Laboratory data

[measured] CuH8C3Br2N (P21/c, 60 atoms per cell, 293 K, diffraction): volume of the conventional unit cell = 680.9 Å³, or 11.35 Å³ per atom
[measured] C7H7BrO (P21, 32 atoms per cell, 295 K, diffraction): volume of the conventional unit cell = 356.7 Å³, or 11.15 Å³ per atom
[measured] C10H7BrN2O2 (P-1, 44 atoms per cell, 153 K, diffraction): volume of the conventional unit cell = 488.9 Å³, or 11.11 Å³ per atom
[measured] NiH12SO10 (P43212, 96 atoms per cell, diffraction): volume of the conventional unit cell = 840.7 Å³, or 8.76 Å³ per atom
[measured] NaSeCN (Pnma, 16 atoms per cell, single crystal, single-crystal X-ray diffraction): volume of the conventional unit cell = 330.2 Å³, or 20.64 Å³ per atom
[measured] HgI (I4/mmm, 8 atoms per cell, diffraction): volume of the conventional unit cell = 283.1 Å³, or 35.39 Å³ per atom
[measured] K3VO4 (γ, P213, 32 atoms per cell, powder, X-ray diffraction): volume of the conventional unit cell = 572.6 Å³, or 17.89 Å³ per atom
[measured] Th (fcc, Fm-3m, 4 atoms per cell): volume of the conventional unit cell = 131.9 Å³, or 32.97 Å³ per atom
[measured] HCCl3 (Pnma, 20 atoms per cell, 120 K, diffraction): volume of the conventional unit cell = 408.4 Å³, or 20.42 Å³ per atom
[measured] BaSnO3 (Pm-3m, Z = 1, powder X-ray diffraction): volume of the conventional unit cell = 70.07 Å³, or 14.01 Å³ per atom
[measured] NiF2 (rutile, P42/mnm, 6 atoms per cell): volume of the conventional unit cell = 66.6 Å³, or 11.10 Å³ per atom
[measured] CuH10C4IN2 (C2/m, 72 atoms per cell, 293 K, diffraction): volume of the conventional unit cell = 743.3 Å³, or 10.32 Å³ per atom